DFT results

Sn2Te in Cmcm by DFT-LDA → volume 34.2 Å³/atom
Th₃C₂O in Immm by r2SCAN meta-GGA → formation energy -1.34 eV/atom
ordered Mg₀.₂₅Zn₀.₂₅Hg₀.₅S in Cm by r2SCAN meta-GGA → lowest optical phonon at the zone centre (negative if imaginary) 22.64 cm⁻¹
Nb₄W₅ in I4/mmm by r2SCAN meta-GGA → states at Fermi level with spin-orbit coupling 0.52 per eV per atom, cohesive energy with spin-orbit coupling 7.08 eV/atom
RbAg2CrCl8 in P-1 by r²SCAN+U+rVV10 → electron mass (at 18° from the normal to the ab plane) 6.6 m_e, electron mass (at 20° from [1−10]) 13 m_e
Y₄IrSe₂S in Imma by r2SCAN meta-GGA → permittivity at 633 nm (ε1) 5.2, permittivity at 633 nm (ε2) 2.4
Sc₂PtSn in P4/mmm by r2SCAN meta-GGA → colour CIELAB (L*) 77, colour CIELAB (a*) 1, colour CIELAB (b*) 6, colour CIELAB (C*) 6
AlB₂ in P6/mmm by DFT-LDA (remark: without LO-TO splitting) → highest zone-center phonon 1022 cm-1 [expt.: highest zone-centre phonon = 980 cm⁻¹ (hexagonal AlB2-type, Raman scattering)]
TiTa₂Mo₃ in P4/mmm by r2SCAN meta-GGA → nearest neighbours (Ti–Mo) 2.76 Å, nearest neighbours (Ta–Mo) 2.77 Å
Rb3Na2NpO6 in C2/m by r2SCAN meta-GGA → energy above hull 30 meV/atom, cohesive energy 4.33 eV/atom, density 5.23 g/cm³, formation energy with spin-orbit coupling -2.210 eV/atom
LaCe₂Cu₂Al₇ in R-3m by r2SCAN meta-GGA → nearest neighbours (Cu–Al) 2.54 Å, nearest neighbours (Al–Al) 2.75 Å, nearest neighbours (La–Cu) 3.23 Å, nearest neighbours (Ce–Al) 3.27 Å
CaSc₂Au₂ in P4/mbm by r2SCAN meta-GGA → states at Fermi level with spin-orbit coupling 0.80 per eV per atom
HgCrF₆ in R-3, Cd incorporated on the Hg sublattice, 1 in every 4 substituted by HSE06 hybrid DFT → calculated gap between filled and empty levels 2.824 eV, net spin moment of the cell 8 μB, largest spin moment on one atom 1.937 μB
C₄H₈CdCl₂N₈ in P2₁/c by r²SCAN + spin-orbit coupling → valence spin splitting 0.00 meV, valence spin splitting coefficient α 0.00 eV Å, conduction spin splitting 0.00 meV, conduction spin splitting coefficient α 0.00 eV Å
K3SmSi2O7 in P63/mcm by r2SCAN meta-GGA → nearest neighbours (Si–O) 1.62 Å, nearest neighbours (Sm–O) 2.30 Å, nearest neighbours (K–O) 2.76 Å
Mg2CdHgTe4 in P3m1, (11-20) surface, 6.9 Å film by r2SCAN meta-GGA → surface electron affinity 3.51 eV
EuSi(PO₄)₂ in C2/m by r2SCAN meta-GGA → mean Bader charge (Eu) 1.70 e, mean Bader charge (Si) 3.38 e, mean Bader charge (P) 3.91 e, mean Bader charge (O) -1.61 e
AgInTe2 in Pna21 by r2SCAN meta-GGA → lattice constant a 7.896 Å, lattice constant b 9.180 Å, lattice constant c 7.532 Å
GePN₃ in P2₁ by r²SCAN shifted to the HSE06 gap → refractive index at long wavelengths 2.03, electronic permittivity 4.10, refractive index at 589 nm 2.06, birefringence at long wavelengths 0.095, birefringence at 589 nm 0.107, Abbe number 40
ordered Hg₀.₂₅Mg₀.₇₅Te in Amm2, uniaxial [001] strain of +1% by r2SCAN meta-GGA → lowest optical phonon at the zone centre (negative if imaginary) 23.88 cm⁻¹
RbLiCdS2 in P3m1 by PET-MAD-S 1.6 (machine-learned potential) (remark: without LO-TO splitting) → highest zone-center phonon 319 cm-1
Y6FeGa2 in P-62m by r2SCAN meta-GGA → largest spin moment within a sphere 2.66 μB
Ba₂Si₃O₈ in P2₁, +1.5% biaxial strain in (001), no Poisson relaxation by PBEsol+D3(BJ) (remark: doubtful) → hole mass (harmonic mean over directions) 4.463 m_e
CS₂ in Cmce by r²SCAN+D3(BJ) → onset of strong absorption (10 per μm) 3.384 eV, reflectance at 589 nm 16.89 %, refractive index at 589 nm 2.396, extinction coefficient at 589 nm 0.000, refractive index at 193 nm 1.245, extinction coefficient at 193 nm 0.048